First-principles data

- LaAgNb4O12 (P2): DFT (PBEsol) V/N 13 Å³ per atom
- CNb₂S MAX phase (P6₃/mmc, no. 194): r2SCAN meta-GGA V/N 14 Å³ per atom
- Cs₂Pt (P6₃/mmc, no. 194): r2SCAN meta-GGA V/N 38 Å³ per atom
- Gd₃S₆Sc (Pmn2₁, no. 31): DFT (PBE) V/N 21 Å³ per atom
- SrB2O3F2 (P321): r2SCAN meta-GGA V/N 10 Å³ per atom
- F₁₂P₂Se₃Tl₂ (P-1, no. 2): r2SCAN+rVV10 V/N 18 Å³ per atom
- Ga₂O₄Zn spinel: DFT (PBEsol) V/N 10 Å³ per atom
- Br₂PdTe (P-1, no. 2): r2SCAN+rVV10 V/N 27 Å³ per atom
- SrBCF (Cmce): r2SCAN meta-GGA V/N 13 Å³ per atom
- BaNa₂P₂ (I4/mmm, no. 139): r2SCAN meta-GGA V/N 25 Å³ per atom
- CuAl3 (I4/mmm): PET-OMAD-S (machine-learned potential) V/N 15 Å³ per atom
- rock salt BrK (Fm-3m, no. 225): DFT (PBE) V/N 38 Å³ per atom; vs experimental value: volume = 35.94 Å³/atom (diffraction)